CaNiP4O12 (No. 15) by r2SCAN+U => second-order elastic constant C44 57.8 GPa, second-order elastic constant C55 33.2 GPa, second-order elastic constant C66 31.0 GPa, second-order elastic constant C15 8.1 GPa, second-order elastic constant C25 -8.6 GPa, second-order elastic constant C35 -8.0 GPa
ordered Zr0.5Ti0.5O2 (No. 18) by r2SCAN meta-GGA => second-order elastic constant C44 75.1 GPa, second-order elastic constant C55 83.4 GPa, second-order elastic constant C66 114 GPa
Mg4RhCu (No. 123) by r2SCAN meta-GGA => second-order elastic constant C11 130 GPa, second-order elastic constant C12 51.8 GPa, second-order elastic constant C13 47.1 GPa, second-order elastic constant C33 74.6 GPa, second-order elastic constant C44 64.6 GPa, second-order elastic constant C66 61.1 GPa
Ti8CO3 (No. 12) by r2SCAN meta-GGA => second-order elastic constant C46 -39.9 GPa
Na3NpO4 (Fmmm) by r2SCAN meta-GGA => second-order elastic constant C11 150 GPa, second-order elastic constant C12 41.0 GPa, second-order elastic constant C13 61.5 GPa, second-order elastic constant C22 88.0 GPa, second-order elastic constant C23 36.2 GPa, second-order elastic constant C33 181 GPa
Cr5Se8 (C2/m) by r2SCAN meta-GGA => second-order elastic constant C44 24.0 GPa, second-order elastic constant C55 22.1 GPa, second-order elastic constant C66 28.1 GPa, second-order elastic constant C15 2.9 GPa, second-order elastic constant C25 1.8 GPa, second-order elastic constant C35 5.0 GPa
wulfenite (PbMoO4) by r2SCAN meta-GGA => second-order elastic constant C11 113 GPa, second-order elastic constant C12 71.0 GPa, second-order elastic constant C13 54.8 GPa, second-order elastic constant C33 99.0 GPa, second-order elastic constant C44 26.8 GPa, second-order elastic constant C66 39.5 GPa; vs experiment: C11 109 GPa (ultrasound velocities), C12 68 GPa (ultrasound velocities), C13 50.7 GPa (experiment of Gabrielyan 1975), C33 95 GPa (wulfenite, single crystal, 298 K), C44 26.7 GPa (wulfenite, 298 K), C66 35.4 GPa (wulfenite, single crystal, 298 K)
BaAgAuGeS4 (No. 5) by r2SCAN+rVV10 => second-order elastic constant C46 -4.0 GPa
LaPt2 (Cmcm) by r2SCAN meta-GGA => second-order elastic constant C11 186 GPa, second-order elastic constant C12 115 GPa, second-order elastic constant C13 115 GPa, second-order elastic constant C22 178 GPa, second-order elastic constant C23 83.2 GPa, second-order elastic constant C33 199 GPa
ordered Ga0.75Al0.25P (No. 215) by r2SCAN meta-GGA => second-order elastic constant C11 141 GPa, second-order elastic constant C12 62.1 GPa, second-order elastic constant C44 71.1 GPa
Sc2NiZn3 (No. 166) by r2SCAN meta-GGA => second-order elastic constant C11 177 GPa, second-order elastic constant C12 76.9 GPa, second-order elastic constant C13 62.9 GPa, second-order elastic constant C33 195 GPa, second-order elastic constant C44 65.3 GPa, second-order elastic constant C14 10.8 GPa
AuSn4As2 (No. 2) by r2SCAN+rVV10 => second-order elastic constant C45 0.4 GPa, second-order elastic constant C46 -4.1 GPa, second-order elastic constant C56 -1.2 GPa
Mg6AuGa5 (Cmmm) by r2SCAN meta-GGA => second-order elastic constant C44 32.6 GPa, second-order elastic constant C55 32.4 GPa, second-order elastic constant C66 5.0 GPa
Rb2Cu2ZrTe4 (No. 21) by r2SCAN+rVV10 => second-order elastic constant C11 56.4 GPa, second-order elastic constant C12 17.4 GPa, second-order elastic constant C13 16.0 GPa, second-order elastic constant C22 37.8 GPa, second-order elastic constant C23 17.5 GPa, second-order elastic constant C33 56.2 GPa
U3VSb5 (No. 193) by r2SCAN meta-GGA => second-order elastic constant C11 128 GPa, second-order elastic constant C12 43.0 GPa, second-order elastic constant C13 46.9 GPa, second-order elastic constant C33 128 GPa, second-order elastic constant C44 43.8 GPa
CaSc2MgAu4 (No. 166) by r2SCAN meta-GGA => second-order elastic constant C11 154 GPa, second-order elastic constant C12 64.2 GPa, second-order elastic constant C13 55.4 GPa, second-order elastic constant C33 68.7 GPa, second-order elastic constant C44 29.1 GPa, second-order elastic constant C14 -10.7 GPa